* V6RhSi [Pm-3]: DFT-r2SCAN atomic volume 13 Å^3/atom
* K4TeO4 [P-1]: DFT-r2SCAN atomic volume 20 Å^3/atom
* MgRuCuZn [Pmmm, orthorhombic]: PET-MAD-S 1.6 (machine-learned potential) atomic volume 14 Å^3/atom
* WMo2Se4Te2 [P3m1], +1.2% uniaxial strain along [11-20]: rev-vdW-DF2 atomic volume 23 Å^3/atom
* C15 ZrV2: revTPSS atomic volume 16 Å^3/atom; vs measured: volume = 17.01 Å³/atom (diffraction)
* WNi5Ir6 [Immm, orthorhombic]: DFT-r2SCAN atomic volume 13 Å^3/atom
* ZrNiAuAl [P-3m1, trigonal]: r²SCAN+rVV10 atomic volume 16 Å^3/atom
* Ba2AuZn3In4 [P-4m2, tetragonal]: DFT-r2SCAN atomic volume 26 Å^3/atom